Computed values

r2SCAN predicts that Y6Al2CO [#225] has a shear modulus G of 65.7 GPa, a Young's modulus E of 157 GPa, a Poisson's ratio ν of 0.20, a density of 4.62 g/cm³, an incompressibility K of 86.3 GPa and an A^U of 0.01. r2SCAN gives Sr3Pd4Al7 [#12] a ⟨V_Bader⟩(Sr) of 19.9 Å^3, a ⟨V_Bader⟩(Pd) of 32.1 Å^3 and a ⟨V_Bader⟩(Al) of 15.5 Å^3. r2SCAN gives the (114) surface of Pd3Ag2Au3 [#119] a surface energy per unit area of 1.16 J m⁻². Experimentally, CoCr2O4 (Fd-3m) has a band gap of 2.5 eV (single crystal, 10 K, optical conductivity onset from reflectivity). PBE0 predicts that spinel CoCr2O4 [Fd-3m] has a calculated minimum vertical gap between the valence and conduction bands of 4.69 eV. r2SCAN predicts that SrSm2O4 [Fd-3m] has a heat of formation of -3.48 eV per atom. r2SCAN gives BaCu8P4 [#87] a Ba 5d contribution to N(EF) in states per eV per Ba atom of 0.20, a Cu 3d contribution to N(EF) in states per eV per Cu atom of 0.16 and a P 3p contribution to N(EF) in states per eV per P atom of 0.46. r2SCAN+rVV10 with HSE06 band edges gives P63/mmc Ru(10-10) on P4/nmm BiOCl(001) (remark: this method failed a lab check: a barrier's change between two metals on one substrate) a ΦBn of -0.271 eV and a ΦBp of 3.63 eV. r2SCAN gives K2CaSi4O10 [#2] a distance to the convex hull of 0.0 meV atom⁻¹, a cohesive energy Ec of 5.96 eV per atom and a density of 2.51 g/cm³. r2SCAN with HSE06 band edges gives S on the Sn site (S_Sn) in Ga4SnS7 [#7] a (2+/+) charge transition level above the VBM of 0.02 eV, a (2+/+) charge transition level below the CBM of 3.22 eV, a (+/0) charge transition level above the VBM of 0.37 eV, a (+/0) charge transition level below the CBM of 2.87 eV, a (0/2-) charge transition level above the VBM of 1.58 eV and a (0/2-) charge transition level below the CBM of 1.66 eV. r2SCAN predicts that NbMnAu2 [P4/mmm] has a shear modulus G of 56.0 GPa, a Young's modulus E of 150 GPa, a Poisson's ratio ν of 0.34, a density of 13.4 g/cm³, an incompressibility K of 151 GPa and an A^U of 0.82. optB88-vdW gives WMoS2Se2 [#187] a lowest Γ-point phonon frequency excluding acoustic modes (imaginary reported as negative) of 25.39 cm⁻¹. r2SCAN+rVV10 and r2SCAN gives WOF4 [#79] (remark: signs depend on the cell's orientation) a piezoelectric modulus e14 of 0.02 C/m², a piezoelectric modulus e15 of -0.08 C/m², a piezoelectric modulus e31 of -0.09 C/m² and a piezoelectric modulus e33 of 2.19 C/m². r2SCAN+D3(BJ) predicts that Cd2Zn3Te5 [I-4m2] has a volume per atom of 30.6 Å3/atom. r2SCAN gives SrNi3Ge2 [#12] a width of the energy range where the principal components of Re ε differ in sign of 0.00 eV and an avg. Im ε_inter for λ from 800 to 2500 nm of 35. Experiment gives C10H6S2 (P-1) a volume of 11.80 Å³/atom (298 K, diffraction). rVV10 predicts that C10H6S2 [#2] has a volume per atom of 11.1 Å3/atom. r2SCAN+rVV10 gives the Fm-3m HfC(100)/F-43m ZnTe(110) interface a minimum atom–atom distance between film and substrate of 1.99 Å and an interface dipole potential of -0.40 eV.